{"formula": "Mo3Au", "sg": "Pm-3n", "xc": "r2SCAN+rVV10", "average volume per atom [Å³ per atom]": 15.7}
{"formula": "tetragonal Mg3HfIr4", "sg": "No. 123", "xc": "DFT-r2SCAN", "average volume per atom [Å³ per atom]": 15.3}
{"formula": "monoclinic ordered Hg0.5Cd0.5InI2", "sg": "No. 12", "xc": "r2SCAN+rVV10", "average volume per atom [Å³ per atom]": 34.6}
{"formula": "trigonal HfTiGaC", "sg": "No. 164", "xc": "DFT-r2SCAN", "average volume per atom [Å³ per atom]": 15.0}
{"formula": "monoclinic Y2CoF8", "sg": "No. 12", "xc": "r2SCAN+U", "average volume per atom [Å³ per atom]": 13.2}
{"formula": "TcP4", "sg": "Pbca", "xc": "DFT-r2SCAN", "average volume per atom [Å³ per atom]": 15.7}
{"formula": "orthorhombic CaSc2O4 (calcium scandium oxide)", "sg": "No. 63", "xc": "r2SCAN+D3(BJ)", "average volume per atom [Å³ per atom]": 11.7, "measured": "CaSc2O4 (Pnma): volume 12.20 Å³/atom (diffraction)"}
{"formula": "MgFeF4", "sg": "Cmmm", "xc": "r2SCAN+U", "average volume per atom [Å³ per atom]": 11.6}
{"formula": "monoclinic Na2Ti6O13 (disodium hexatitanate)", "sg": "No. 12", "xc": "BLYP", "average volume per atom [Å³ per atom]": 12.8, "measured": "volume 12.20 Å³/atom (diffraction)"}
{"formula": "tetragonal SrCa2Pd2", "sg": "No. 127", "xc": "MACE-MPA-0 (machine-learned potential)", "average volume per atom [Å³ per atom]": 27.4}
{"formula": "tetragonal MgMoIr2", "sg": "No. 123", "xc": "DFT-r2SCAN", "average volume per atom [Å³ per atom]": 14.9}
{"formula": "Ba2Ag2NpS5", "sg": "C2/m", "xc": "r2SCAN+rVV10", "average volume per atom [Å³ per atom]": 25.1}